C6H4Cl2N2O (C2/c, no. 15)
functional: r2SCAN+rVV10 shifted to the HSE06 gap
refractive index at long wavelengths: 1.86
electronic permittivity: 3.44
refractive index at 589 nm: 1.92
birefringence at long wavelengths: 0.491
birefringence at 589 nm: 0.568
Abbe number: 18

Sr2RuIrO6 (R-3, no. 148)
functional: r2SCAN shifted to the HSE06 gap
refractive index at long wavelengths: 4.59
electronic permittivity: 21.0
refractive index at 589 nm: 2.80
birefringence at long wavelengths: 0.182
birefringence at 589 nm: 0.041
onset of direct absorption at 1 per μm: 0.85 eV

SrGa2P2 (P2_1/c, no. 14)
functional: r2SCAN shifted to the HSE06 gap
refractive index at long wavelengths: 3.20
electronic permittivity: 10.3
refractive index at 589 nm: 3.93
birefringence at long wavelengths: 0.225
birefringence at 589 nm: 0.611
onset of direct absorption at 1 per μm: 2.04 eV

AgAlP2Se6 (C2)
functional: r2SCAN+rVV10 shifted to the HSE06 gap
refractive index at long wavelengths: 2.80
electronic permittivity: 7.83
refractive index at 589 nm: 3.12
birefringence at long wavelengths: 0.559
birefringence at 589 nm: 0.804
onset of direct absorption at 1 per μm: 2.53 eV

LaAgO3 (Pbcm, no. 57)
functional: r2SCAN shifted to the HSE06 gap
refractive index at long wavelengths: 2.36
electronic permittivity: 5.58
refractive index at 589 nm: 2.56
birefringence at long wavelengths: 0.402
birefringence at 589 nm: 0.534
onset of direct absorption at 1 per μm: 2.84 eV

Cs2NaInBr4 (P2/m)
functional: r2SCAN+rVV10 shifted to the HSE06 gap
refractive index at long wavelengths: 1.82
electronic permittivity: 3.31
refractive index at 589 nm: 1.88
birefringence at long wavelengths: 0.020
birefringence at 589 nm: 0.017
Abbe number: 18

BiInS2 (P3m1)
functional: r2SCAN+rVV10 shifted to the HSE06 gap
refractive index at long wavelengths: 3.34
electronic permittivity: 11.2
refractive index at 589 nm: 4.22
birefringence at long wavelengths: 0.002
birefringence at 589 nm: 0.166
onset of direct absorption at 1 per μm: 1.76 eV

C27H24FeN2 (P1)
functional: r2SCAN+rVV10 shifted to the HSE06 gap
refractive index at long wavelengths: 1.83
electronic permittivity: 3.34
refractive index at 589 nm: 1.88
birefringence at long wavelengths: 0.182
birefringence at 589 nm: 0.210
Abbe number: 21

silver tetraiodozincate (Pmn2_1, no. 31)
functional: r2SCAN shifted to the HSE06 gap with spin–orbit coupling
refractive index at long wavelengths: 2.13
electronic permittivity: 4.55
refractive index at 589 nm: 2.23
birefringence at long wavelengths: 0.034
birefringence at 589 nm: 0.041
Abbe number: 15

bismuth telluroiodide (P3m1, no. 156)
functional: r2SCAN+rVV10 shifted to the HSE06 gap
refractive index at long wavelengths: 3.36
electronic permittivity: 11.3
refractive index at 589 nm: 4.39
birefringence at long wavelengths: 0.220
birefringence at 589 nm: 0.698
onset of direct absorption at 1 per μm: 1.77 eV
experiment: electronic permittivity = 19 (in the basal plane)

C9H9Cl2N3O3S (P-1, no. 2)
functional: r2SCAN+rVV10 shifted to the HSE06 gap
refractive index at long wavelengths: 1.74
electronic permittivity: 3.03
refractive index at 589 nm: 1.78
birefringence at long wavelengths: 0.331
birefringence at 589 nm: 0.366
Abbe number: 29

selenium (P3_221, no. 154)
functional: r2SCAN+rVV10 shifted to the HSE06 gap
refractive index at long wavelengths: 2.80
electronic permittivity: 7.84
refractive index at 589 nm: 3.34
birefringence at long wavelengths: 0.676
birefringence at 589 nm: 0.943
onset of direct absorption at 1 per μm: 1.97 eV
experiment: Se (amorphous): refractive index = 2.92 (at 589 nm, 298 K), electronic permittivity = 6.6 (298 K); Se (trigonal, P3121): size of the birefringence = 1.04